* C14 Be<sub>2</sub>Fe, double counting: fixed, kelvin: 1200: PBEsol+DMFT at 1200 K with a fixed double counting magnetic ions' share of the states at the poorer edge of the gap by DMFT, taken as 0 if there is no gap or a wide band sets it 0.0 %
* NbO2I (space group Pnma): r²SCAN+D4 static dielectric constant 13.5
* CaCoO2 (space group I-42d): r²SCAN+U calculated least direct gap 3.01 eV
* Fe (space group Fm-3m): MEAM (force field) shear modulus (Hill average) 42.90 GPa, Young's modulus (Hill average) 118.8 GPa, elastic constant C11 193.4 GPa, elastic constant C12 162.0 GPa, elastic constant C44 81.80 GPa, Poisson's ratio (Hill average) 0.385; vs observed: Fe (Im-3m): shear modulus = 83 GPa (298 K), Poisson's ratio = 0.29 (polycrystal, 295 K); Fe (α, Im-3m): Young's modulus = 210 GPa (293 K)
* half-Heusler IrSbTi, temperature: 300: DFT (r2SCAN) lattice thermal conductivity in its best direction at 300 K by the Boltzmann equation in r2SCAN 22.64 W/(m K), lattice thermal conductivity in its worst direction at 300 K by the Boltzmann equation in r2SCAN 22.64 W/(m K), ratio of the best direction's lattice thermal conductivity to the worst's at 300 K by the Boltzmann equation in r2SCAN 1.00, mean lattice thermal conductivity with one isotope of each element at 300 K by the Boltzmann equation in r2SCAN 22.99 W/(m K), mean width of the phonons, as a share of their frequency, at 300 K by the Boltzmann equation in r2SCAN 0.4 %, share of the lattice thermal conductivity that is tunnelling between modes at 300 K by the Boltzmann equation in r2SCAN 0.0 %
* rhombohedral perovskite potassium niobium oxide, (0001) biaxial strain, ε = -0.75%: DFT-PBEsol (remark: without LO-TO splitting) highest zone-center phonon frequency 576 cm-1; vs observed: unstrained KNbO3 (R3m): highest zone-centre phonon = 600 cm⁻¹ (A1(TO) frequency)
* rubidium yttrium selenide RbYSe<sub>2</sub> (space group R-3m): r²SCAN+rVV10 formation energy -2.04 eV/atom
* sodium europium chloride NaEuCl<sub>3</sub> (space group R3c): r²SCAN+rVV10 density 3.40 g/cm³, energy above competing phases 62 meV/atom, cohesive energy 3.99 eV/atom
* delta′-LiAl3 (space group Pm-3m): DFT-PBE elastic constant C44 39.38 GPa, Poisson's ratio (Hill average) 0.235, longitudinal speed of sound in a polycrystal 7.300 km/s, transverse speed of sound in a polycrystal 4.295 km/s, elastic Debye temperature 558.9 K
* LaIr2Si2 (space group I4/mmm): DFT-PBE volume 17.8 Å³/atom; vs observed: volume = 17.18 Å³/atom (diffraction)
* CsTlIn2Te4 (space group I422): r²SCAN+rVV10 net magnetic moment 0.00 μB/atom
* BiUTe (space group P4/nmm): DFT (r2SCAN) (remark: the magnetic order is undecided) net magnetic moment 0.97 μB/atom; vs observed: saturation moment per atom = 0.7333 μB (single crystal, along c, 2 K, VSM magnetisation against field)
* zirconium cadmium phosphide Zr<sub>5</sub>CdP<sub>4</sub> (space group P-3m1): r²SCAN, from the optical spectrum plasma energy of the free electrons 2.24 eV
* B<sub>4</sub>MnN<sub>2</sub>O<sub>5</sub> (space group Imm2): DFT (r2SCAN) volume 7.7 Å³/atom
* YAuSn intermetallic (space group P6<sub>3</sub>mc): PBEsol+SOC (remark: doubtful: it includes the strain energy of another functional's geometry) formation energy -0.91 eV/atom
* magnesium cobalt nickel boride MgCoNi<sub>2</sub>B<sub>2</sub> (space group P6<sub>2</sub>22), spin polarization neglected: DFT (r2SCAN) shear modulus 105 GPa, Young's modulus 270 GPa